Simulation summary

With r2SCAN, we obtain for Sr3Pd2Ga3 (space group Cmcm) an enthalpy of formation of -0.63 eV/atom. Calculations on tetragonal Al4 As2 P1 Sb1 (space group I-42m) with PET-OMat-S (machine-learned potential) yield an enthalpy of formation of -0.41 eV/atom. Calculations on Ta2Al4C5 (space group R-3m) with r2SCAN yield an enthalpy of formation of -0.35 eV/atom. With HSE06, we obtain for TaNbO4 (space group C2/m) an enthalpy of formation of -2.69 eV/atom. With PBEsol, we obtain for tetragonal Ag5 Ca1 Mg1 (space group I-4m2) an enthalpy of formation of -0.22 eV/atom. With WC, we obtain for tetragonal Br5 Cs1 In4 (space group I4/m) (remark: doubtful: it includes the strain energy of another functional's geometry) an enthalpy of formation of -0.89 eV/atom. Experiment gives Ag2 Ge1 Pb1 S4 (phase not stated) a formation enthalpy of -303.6 kJ/mol, or -0.3933 eV/atom (298 K, saturated solid solution based on the compound, extrapolated from 240-290 C, EMF). With HSE06, we obtain for orthorhombic Ag2 Ge1 Pb1 S4 (space group Ama2) an enthalpy of formation of -0.38 eV/atom. With r2SCAN+rVV10, we obtain for monoclinic Cs3 Dy1 S6 Tb2 (space group C2/m) an enthalpy of formation of -2.18 eV/atom. Calculations on tetragonal Co2 Ir1 Ta1 (space group I4/mmm) with r2SCAN yield an enthalpy of formation of -0.29 eV/atom. Calculations on trigonal Pt2 S1 Te3 (space group P-3m1) with r2SCAN+D3(BJ) yield an enthalpy of formation of -0.40 eV/atom. Calculations on trigonal Li2 Mg2 O9 W2 (space group P-3c1) with r2SCAN yield an enthalpy of formation of -2.58 eV/atom. Calculations on orthorhombic Cs2 K1 O5 Pu1 (space group Immm) with r2SCAN yield an enthalpy of formation of -2.23 eV/atom. Calculations on tetragonal Ir4 Pt1 Rh4 (space group I4/mmm) with r2SCAN yield an enthalpy of formation of -0.01 eV/atom. Calculations on Hf3Se (space group Cmcm) with r2SCAN yield an enthalpy of formation of -0.64 eV/atom. With HSE06, we obtain for orthorhombic La3 O6 V1 (space group Cmc2_1) an enthalpy of formation of -3.34 eV/atom. Calculations on MgZn2STeSe (space group C2) with PET-MAD-S 1.6 (machine-learned potential) yield an enthalpy of formation of -0.99 eV/atom. Calculations on LiAgSc2Se4 (space group I-4) with HSE06 yield an enthalpy of formation of -1.40 eV/atom. Calculations on monoclinic Hf1 Rh1 Zn3 (space group P2_1/m) with r2SCAN yield an enthalpy of formation of -0.41 eV/atom. Calculations on Li2BaPbO4 (space group I-42m) with PBE0 yield an enthalpy of formation of -1.76 eV/atom. With r2SCAN, we obtain for La5Pd2Pt5 (space group C2/m) an enthalpy of formation of -1.11 eV/atom. Measurements on FeSO4·H2O (C2/c) find a formation enthalpy of -1243 kJ/mol for FeH2SO5 (298.15 K, compiled experimental value). With r2SCAN+U, we obtain for szomolnokite (FeSO4·H2O) (space group C2/c) an enthalpy of formation of -1.48 eV/atom. With r2SCAN, we obtain for trigonal Al1 B1 (space group P-3m1) an enthalpy of formation of -0.01 eV/atom. With vdW-DF3-opt1, we obtain for cubic Ir1 Ta1 (space group Pm-3m) an enthalpy of formation of -0.26 eV/atom. With PBEsol, we obtain for monoclinic Al2 Ga2 In1 Sb5 (space group Cm) (Cm ordering) an enthalpy of formation of -0.10 eV/atom. With rev-vdW-DF2, we obtain for LaCu (space group R-3m) an enthalpy of formation of -0.12 eV/atom. Calculations on cubic Co1 Nb1 Si1 (space group F-43m) with BEEF-vdW yield an enthalpy of formation of -0.58 eV/atom. As measured, SnF4 (I4/mmm) has a formation enthalpy of -1171 kJ/mol, or -2.428 eV/atom. With revPBE, we obtain for tetragonal stannic fluoride (SnF4) (space group I4/mmm) (remark: it relaxed far from the starting structure) an enthalpy of formation of -2.27 eV/atom. With r2SCAN+rVV10, we obtain for monoclinic Si1 Te3 Tl1 (space group C2/m) an enthalpy of formation of -0.10 eV/atom. With r2SCAN, we obtain for trigonal P2 Pt2 Sr1 Y1 (space group P-3m1) an enthalpy of formation of -1.40 eV/atom. With r2SCAN+rVV10, we obtain for monoclinic Ba1 Ce1 Cs2 Se4 (space group P2/m) an enthalpy of formation of -1.88 eV/atom. Calculations on orthorhombic B1 Cu1 Hf1 (space group Cmcm) with r2SCAN yield an enthalpy of formation of -0.60 eV/atom. Calculations on Cu2AuZn3 (space group Cmmm) with r2SCAN yield an enthalpy of formation of -0.14 eV/atom.